K4Ag3F10 in I4/mmm
functional: r2SCAN
enthalpy of formation: -2.14 eV/atom

YNi2P2 in #129
functional: PBEsol
enthalpy of formation: -1.09 eV/atom

barium monotelluride in #194
functional: r2SCAN+rVV10
enthalpy of formation: -2.04 eV/atom
expt.: BaTe (NaCl type (B1), Fm-3m): formation enthalpy -266 kJ/mol, or -1.38 eV/atom (298 K)

SrPb2MnCl8 in #10
functional: r2SCAN+U+rVV10
enthalpy of formation: -1.75 eV/atom

V2MnSi6 in #21
functional: r2SCAN
enthalpy of formation: -0.37 eV/atom

CsLaCdSe3 in #63
functional: PET-OMat-S (machine-learned potential)
enthalpy of formation: -1.44 eV/atom

SnTaS2 in #187
functional: r2SCAN
enthalpy of formation: -0.94 eV/atom

LaRhPdIn in #187
functional: r2SCAN
enthalpy of formation: -0.76 eV/atom

Ca3MnBr2Cl6 in C2/m
functional: r2SCAN+U+rVV10
enthalpy of formation: -2.32 eV/atom

LaY2Ta3O12 in #15
functional: r2SCAN
enthalpy of formation: -3.53 eV/atom

tetragonal silicon(IV) sulfide
functional: r2SCAN
enthalpy of formation: -0.74 eV/atom
expt.: SiS2 (Ibam): formation enthalpy -250 kJ/mol (298 K, thermochemical tables)

Mg2Hg4Se5S in #8
functional: HSE06
enthalpy of formation: -0.68 eV/atom

Cs3Ga3SbAs2H3 in #146
functional: r2SCAN
enthalpy of formation: -0.46 eV/atom

ScNbOSe3 in C2/m
functional: r2SCAN+rVV10
enthalpy of formation: -1.69 eV/atom

L21 Pd2TiSn
functional: vdW-DF3-opt2
enthalpy of formation: -0.61 eV/atom

Y2Rh2Bi in #127
functional: r2SCAN
enthalpy of formation: -0.78 eV/atom

Ta4Ti2C3 in P31m
functional: r2SCAN
enthalpy of formation: -0.74 eV/atom

Cs2CuFe3F12 in #2
functional: r2SCAN+U
enthalpy of formation: -2.65 eV/atom

half-Heusler HoNiSb
functional: r2SCAN
enthalpy of formation: -1.02 eV/atom

Ni2AgAl3 in #123
functional: r2SCAN
enthalpy of formation: -0.46 eV/atom

1T-tin(IV) selenide
functional: rSCAN
remark: doubtful: it includes the strain energy of another functional's geometry
enthalpy of formation: -0.41 eV/atom
expt.: formation enthalpy -124.7 kJ/mol (298 K)

Tb4OsBr4 in #15
functional: r2SCAN+rVV10
enthalpy of formation: -1.49 eV/atom

Y2W4Ni3C3 in C2/c
functional: r2SCAN
enthalpy of formation: -0.20 eV/atom

CsAsH4 in C2
functional: PBEsol
enthalpy of formation: 0.00 eV/atom

Pd3As in #82
functional: r2SCAN
enthalpy of formation: -0.37 eV/atom

YS2 in Immm
functional: PBEsol
enthalpy of formation: -1.78 eV/atom

Cs2ZrClBr5 in #107
functional: PET-OMat-S (machine-learned potential)
enthalpy of formation: -1.90 eV/atom

α-pentatantalum trisilicide in #140
functional: vdW-DF2
enthalpy of formation: -0.35 eV/atom
expt.: formation enthalpy -334.7 kJ/mol (tetragonal, 298 K)

Mn3FeAl4 in #123
functional: r2SCAN
enthalpy of formation: -0.29 eV/atom

fluorite-type copper dialuminide in #225
functional: RPA@r2SCAN
enthalpy of formation: -0.18 eV/atom
expt.: CuAl2 (I4/mcm): formation enthalpy -9.75 kcal/mol (298 K)

PmSc(BO3)2 in #148
functional: r2SCAN
enthalpy of formation: -3.28 eV/atom

ordered Hg0.75Zn0.25Te in #121
functional: r2SCAN
enthalpy of formation: -0.29 eV/atom